Simulation summary

| formula | symmetry | system | functional | remark | result | experimental value |
|---|---|---|---|---|---|---|
| ordered AgSn0.5Ge0.5S2 | Pmn2_1, No. 31 | - | HSE06 | - | calculated direct band gap 2.43 eV; calculated band gap including spin-orbit coupling 2.17 eV; calculated smallest direct gap including spin–orbit coupling (SOC) 2.36 eV | - |
| InP0.622Sb0.378 | F-43m, No. 216 | randomly mixed alloy | r²SCAN+rVV10 | - | formation energy per atom -0.3 eV/atom | - |
| K4AcNp3O12 | Im-3m, No. 229 | - | r2SCAN | - | E_hull 44 meV atom⁻¹; E_coh per atom 5.64 eV/atom; theoretical density 6.42 g/cm3; formation energy with SOC -2.973 eV/atom | - |
| C14H7N3O6 | P2/c, No. 13 | - | r²SCAN+rVV10 | - | density of states effective mass for electrons 3.0 m_e; effective density of states in the conduction band at 300 K 1.3e+20 cm^-3; CB1–CB2 separation 0.08 eV; mh* 3.5 m_e; valence band DOS mass 5.1 m_e; hole effective density of states (Nv) at 300 K 2.9e+20 cm^-3 | - |
| ordered Sr3Sb0.5P1.5 | P2_1/m, No. 11 | - | r²SCAN+rVV10 and r²SCAN | - | electron–LO-phonon coupling constant αe 0.883; Eb (electron polaron) 24 meV; polaron effective mass m*p (electron) 0.32 m_e; αh 1.81; stabilisation energy of the hole polaron 49 meV | - |
| GdHBrF | R-3m, No. 166 | - | r²SCAN+rVV10 | - | mean Bader basin volume V_Bader of Gd 14.8 Å3; mean Bader basin volume V_Bader of H 7.9 Å3; mean Bader basin volume V_Bader of Br 33.5 Å3; mean Bader basin volume V_Bader of F 11.3 Å3 | - |
| HfO2 | Pmn2_1, No. 31 | - | r²SCAN+D3(BJ)-ATM | - | volume per atom 11 Å^3/atom | HfO2 (P21/c): volume 11.53 Å³/atom (diffraction) |
| ZnMnF6 | R-3, No. 148 | - | r²SCAN+U | - | Zn 3d orbital occupancy per atom 9.9; centroid of the occupied Zn 3d PDOS (E_VBM = 0) -2.46 eV; Mn 3d orbital occupancy per atom 4.6; centroid of the occupied Mn 3d PDOS (E_VBM = 0) -3.51 eV; F 2p orbital occupancy per atom 5.6; centroid of the occupied F 2p PDOS (E_VBM = 0) -2.22 eV | - |
| La3MgPd2 | P4/mmm | - | r2SCAN | - | reflectance at a wavelength of 450 nm 48 %; reflectance at a wavelength of 550 nm 49 %; reflectance at a wavelength of 633 nm 49 %; reflectance at a wavelength of 650 nm 49 % | - |
| ZrNi15Si4 | P4/mmm, No. 123 | - | r2SCAN | - | Zr 4d partial density of states at the Fermi level per eV per Zr atom 0.13; Ni 3d partial density of states at the Fermi level per eV per Ni atom 0.53; Si 3p partial density of states at the Fermi level per eV per Si atom 0.14 | - |
| MnFe3Pt12 | P4/mmm, No. 123 | - | r2SCAN | - | Mn 3d orbital occupancy per atom 5.5; mean energy of the filled manganese 3d states measured from the Fermi level -2.93 eV; Fe 3d orbital occupancy per atom 6.3; mean energy of the filled iron 3d states measured from the Fermi level -4.20 eV; Pt 5d orbital occupancy per atom 9.0; mean energy of the filled platinum 5d states measured from the Fermi level -3.61 eV | - |
| CsMgFe2I8 | P1, No. 1 | - | r²SCAN+U+rVV10 | - | calculated energy band gap 0.9 eV | - |
| ordered Mg0.5Zn0.5Cu2Ga | P4/mmm, No. 123 | - | r2SCAN | - | Cu 3d partial density of states at the Fermi level per eV per Cu atom 0.059; Zn 3d partial density of states at the Fermi level per eV per Zn atom 0.007; Ga 4s partial density of states at the Fermi level per eV per Ga atom 0.051; Ga 4p partial density of states at the Fermi level per eV per Ga atom 0.36 | - |
| CdHgSeTe | Pmm2 | - | PBEsol | - | formation energy per atom -0.3 eV/atom | - |
| Nd2MoC2 | P4_2/mnm, No. 136 | - | r2SCAN | - | stiffness coefficient c11 241 GPa; stiffness coefficient c12 78.9 GPa; stiffness coefficient c13 88.6 GPa; stiffness coefficient c33 182 GPa; stiffness coefficient c44 66.4 GPa; stiffness coefficient c66 79.8 GPa | - |
| Zr2N2Te | P6_3/mmc, No. 194 | (0001) in-plane biaxial strain of +2%, no out-of-plane cell relaxation | r2SCAN | without LO-TO splitting | ω_max(Γ) 610 cm^-1 | - |
| MgRhIrGe | F-43m | - | HSE06 | - | calculated energy band gap 0.0 eV | - |
| Li2MgBrCl3 | Amm2, No. 38 | - | DD-RSH-CAM | - | calculated energy band gap 8.1 eV | - |
| MoP(10-10) (P-6m2)/CoF2(100) (P4_2/mnm) interface, coincidence cell 4 | - | - | r²SCAN+rVV10 | this method failed a lab check: work of separation | work of separation per unit area 0.647 J/m² | - |
| Sr2InRhO6 | P2_1/c, No. 14 | - | r²SCAN shifted to the HSE06 gap | - | index of refraction at 51° to the a-axis for a wavelength of 589 nm 2.41; principal refractive index at 589 nm (axis inclined 38° to c) 2.63; refractive index at 589 nm for light polarized at 42° to b 3.08 | - |
| Th2MnAl3 | P6_3/mmc, No. 194 | - | r2SCAN | - | magnetic moment per atom 0.6 μ_B/atom | - |
| Sn2Si5C | I-4, No. 82 | +3.6% biaxial strain parallel to (001) | GFN1-xTB (tight binding) | - | volume per atom 21 Å^3/atom | - |
| columbite-type CdV2O6 | - | - | r2SCAN | - | minimum V–O interatomic distance 1.65 Å; minimum Cd–O interatomic distance 2.22 Å | - |
| Ca2AgO2(AsO4) | Cmc2_1, No. 36 | - | r2SCAN | - | stiffness coefficient c44 22.2 GPa; stiffness coefficient c55 47.5 GPa; stiffness coefficient c66 4.1 GPa | - |